DFT results

With HSE06, we obtain for V_Se in Zn₂TeSe (Cm, #8) (Wyckoff position 2a (0.93, 0, 0.29)) a transition level (2+/0) above E_v of 0.94 eV, a transition level (2+/0) below E_c of 1.16 eV, a transition level (0/2-) above E_v of 1.65 eV and a transition level (0/2-) below E_c of 0.45 eV.
With PET-MAD-S 1.6 (machine-learned potential), we obtain for Ba2MgCdZn2Se6 (C2/m) (-0.8% biaxial strain in the (010) plane) an E(ε) − E(0) of 0.801 meV atom⁻¹ and a mean in-plane stress (negative in compression) of -0.607 GPa.
With r²SCAN+D4, we obtain for C₂S₇Cl₆ (P1̄, #2) a total magnetic moment per atom of 0.00 μB per atom.
With r²SCAN, we obtain for CuNi₄La₂P₃ (P4̄m2, #115) a ρλ along the worst axis of 60.3 ×10⁻¹⁶ Ω m².
Calculations on MnCe₂Rb₃S₆ (C2/m, #12) with r²SCAN+rVV10 yield a shortest Mn–S distance of 2.71 angstrom, a shortest Ce–S distance of 2.79 angstrom and a shortest Rb–S distance of 3.29 angstrom.
With PBEsol, we obtain for D022 TaAl3 (I4/mmm) an average volume per atom of 15.6 A^3/atom. Experimentally, it has a volume of 15.75 Å³/atom (293 K, diffraction).
Calculations on HoPmRb₂S₄ (P2/m, #10) with r²SCAN+rVV10 yield an energy separation between the two highest valence bands of 0.00 eV.
With r²SCAN+D3(BJ), we obtain for SnHfS₂Se₂ (Cm, #8) (-4.5% strain along [001], no Poisson relaxation) a DOS within ~0.2 eV of E_F of 0.067 states/eV per atom, an E(ε) − E(0) of 17.91 meV atom⁻¹ and a uniaxial stress σ (positive in tension) of -5.389 GPa.
With r²SCAN shifted to the HSE06 gap, we obtain for Bi₄O₄Se₃ (Amm2, #38) a refractive index at 589 nm for light polarized along a of 4.74, a refractive index for 589 nm light polarised parallel to the b-axis of 3.77 and a RI at 589 nm (along c) of 3.30.
Calculations on CdZn₃Mg₂Se₄Te₂ (P1, #1) with r²SCAN yield a v_t (polycrystal) of 2.081 km/s and a Debye temperature from elastic constants of 231.7 K.
With r²SCAN, we obtain for In₂MgF₄ (110) (C2/c, #15) (outermost layer In, subsurface F) an average surface stress (f_xx + f_yy)/2 (positive in tension) of 0.4 N/m.
Calculations on GaAuY₂ (P4/mmm, #123) with r²SCAN yield an electron occupation of the 4p subshell per gallium atom of 2.4 and a Ga 4p-band center vs. E_F (occupied states) of -1.92 eV.
Calculations on Ni₂LuMgP₂ (P3̄m1, #164) with SevenNet-l3i5 (machine-learned potential) (remark: without LO-TO splitting) yield a highest phonon wavenumber at q = 0 (without LO–TO splitting) of 370 cm⁻¹.
With r²SCAN, we obtain for InMg₅ (Cm, #8) a reflectance (λ = 450 nm) of 90 %, a reflectance (λ = 550 nm) of 89 %, a reflectance (λ = 633 nm) of 89 % and a reflectance (λ = 650 nm) of 89 %.
Calculations on V₄O₁₃As₂ (P1, #1) with r²SCAN yield an elastic stiffness constant C45 of 4.9 GPa, an elastic stiffness constant C46 of 0.6 GPa and an elastic stiffness constant C56 of 2.4 GPa.
Calculations on Zr6CoPt2 (Amm2) with r²SCAN yield an average volume per atom of 19.7 A^3/atom.
Calculations on Fe₄LaSr₃O₁₂ (Im3̄m, #229) with r²SCAN yield a molecular-field ordering temperature of 942 K, a Weiss temperature of 942 K and a width of the magnon spectrum of 302 meV.
Calculations on HfNi15Al4 (P4/mmm) with r²SCAN yield an electron occupation of the 5d subshell per hafnium atom of 3.3, a Hf 5d-band center vs. E_F (occupied states) of -3.26 eV, an electron occupation of the 3d subshell per nickel atom of 8.9, a Ni 3d-band center vs. E_F (occupied states) of -2.04 eV, an electron occupation of the 3p subshell per aluminum atom of 2.4 and an Al 3p-band center vs. E_F (occupied states) of -4.32 eV.
Calculations on La2FeAgC (P4/mmm) with r²SCAN yield a lanthanum 5d density of states at the Fermi energy per eV per lanthanum atom of 0.82, a lanthanum 4f density of states at the Fermi energy per eV per lanthanum atom of 0.070, an iron 3d density of states at the Fermi energy per eV per iron atom of 0.51, a silver 4d density of states at the Fermi energy per eV per silver atom of 0.063 and a carbon 2p density of states at the Fermi energy per eV per carbon atom of 0.074.
Calculations on Sᵢ in hafnium disulphide (HfS₂) (Fd3̄m, #227) (under the most favorable growth conditions for the defect) with r²SCAN with HSE06 band edges (remark: further charges may be stable) yield a formation energy for E_F in the middle of the band gap of 1.11 eV.
With OFR2, we obtain for AlPd₂Nb (P4/mmm, #123) an average volume per atom of 14.9 A^3/atom.
Calculations on AlGaIn₂SbAs₃ (P1, #1) with HSE06 yield a formation energy from the elements of -0.38 eV/atom.
Calculations on ScLiSi₂O₆ clinopyroxene (C2/c, #15) with r²SCAN yield a K_0 of 112 GPa. When it is measured, the bulk modulus is 111 GPa (clinopyroxene HT-C2/c).
With r²SCAN, we obtain for Sn₂AuNiSr (P4/nmm, #129) an unscreened free-electron (Drude) plasma energy of 5.15 eV, a minimum unscreened ħω_p over polarizations of 4.84 eV, a lowest-energy plasmon of 12.13 eV, a plasmonic FOM (−Re ε/Im ε) at 633 nm of 0.58, a solar absorptance at zero transmittance of 37 % and a light transmittance τ_v of a 10 nm layer of 35 %.